Calculated properties

Crystal, Symmetry, measured, Method, Remark, K/μ, Longitudinal acoustic velocity [km s⁻¹], v_t [km s⁻¹], v_m [km s⁻¹], T_Debye [K], Glass limit of κ_lat [W m-1 K-1]
monoclinic Ta3Nb4W2, C2/m, -, r²SCAN, "metallic, and in good metals electrons carry most of the heat", 4.02, 4.53, 1.96, 2.21, 254, 0.70
trigonal YCu2InO4, P-3m1, -, r²SCAN, -, 3.66, 5.65, 2.53, 2.85, 348, 1.0
trigonal CaY2S3, P-3m1, -, r²SCAN, "metallic, and in good metals electrons carry most of the heat", 1.71, 6.08, 3.48, 3.87, 413, 0.93
orthorhombic Ca4PdN2, Cmcm, -, r²SCAN, -, 1.90, 5.60, 3.12, 3.47, 384, 0.91
cubic Ca3Pd6In2, Im-3m, -, r²SCAN, "metallic, and in good metals electrons carry most of the heat", 2.44, 4.00, 2.06, 2.31, 249, 0.59
orthorhombic Cs2LiAsO4, Cmc21, -, r²SCAN, -, 2.54, 3.36, 1.71, 1.91, 214, 0.53
tetragonal Ti6Al2N, I4/mmm, -, r²SCAN, "metallic, and in good metals electrons carry most of the heat", 2.80, 6.99, 3.44, 3.86, 465, 1.3
NdMnAsO, P4/nmm, -, r²SCAN, -, 1.78, 4.53, 2.57, 2.86, 321, 0.77
Ba2Zn3GaAl4, P-4m2, -, r²SCAN, "metallic, and in good metals electrons carry most of the heat", 1.47, 4.63, 2.76, 3.06, 323, 0.71
orthorhombic Mg5Au2, Ibam, -, r²SCAN, "metallic, and in good metals electrons carry most of the heat", 2.73, 3.95, 1.96, 2.20, 243, 0.61
pyrite-type MnS2, -, -, r²SCAN, -, 1.68, 5.76, 3.32, 3.68, 415, 0.99
Ba2Nb2TeO10, Pbca, -, r²SCAN, -, 1.81, 5.09, 2.87, 3.19, 385, 0.99
cubic V6FeCo, Pm-3, -, r²SCAN, "metallic, and in good metals electrons carry most of the heat", 1.87, 7.06, 3.95, 4.39, 565, 1.6
monoclinic CaAgBiTe3, P21/m, -, r2SCAN+rVV10, -, 2.84, 2.93, 1.43, 1.61, 153, 0.33
hexagonal FeIr3, P63/mmc, -, r²SCAN, "metallic, and in good metals electrons carry most of the heat", 2.23, 5.06, 2.68, 3.00, 372, 1.0
orthorhombic Ca6MgGa5, Cmmm, -, r²SCAN, "metallic, and in good metals electrons carry most of the heat", 1.72, 4.52, 2.58, 2.87, 292, 0.63
hexagonal CaCuP, P63/mmc, -, r²SCAN, -, 1.41, 6.21, 3.76, 4.15, 469, 1.1
tetragonal CdGa2SnAs4, I-42m, -, r2SCAN+rVV10, -, 1.91, 4.47, 2.48, 2.77, 281, 0.61
rhombohedral GeI2, R-3m, -, r2SCAN+rVV10, -, 1.82, 2.48, 1.40, 1.55, 141, 0.27
tetragonal Hf2PtAu3, P4mm, -, r²SCAN, "metallic, and in good metals electrons carry most of the heat", 2.59, 3.97, 2.01, 2.25, 255, 0.65
cubic MgRhSb, F-43m, -, r²SCAN, "metallic, and in good metals electrons carry most of the heat", 2.85, 4.76, 2.33, 2.61, 287, 0.71
C6H15Cl3N3Sc, P21/m, -, r2SCAN+rVV10, -, 2.49, 3.19, 1.63, 1.83, 245, 0.73
orthorhombic HfMnP, Pnma, -, r²SCAN, "metallic, and in good metals electrons carry most of the heat", 1.49, 5.73, 3.41, 3.78, 463, 1.2
orthorhombic SnGe3Te4, Pmmm, "Ge0.75Sn0.25Te (alloy, R3m): longitudinal speed of sound = 3 km/s (resonant ultrasound spectroscopy), transverse speed of sound = 1.6 km/s (resonant ultrasound spectroscopy)", r2SCAN+rVV10, -, 1.28, 4.06, 2.51, 2.77, 272, 0.55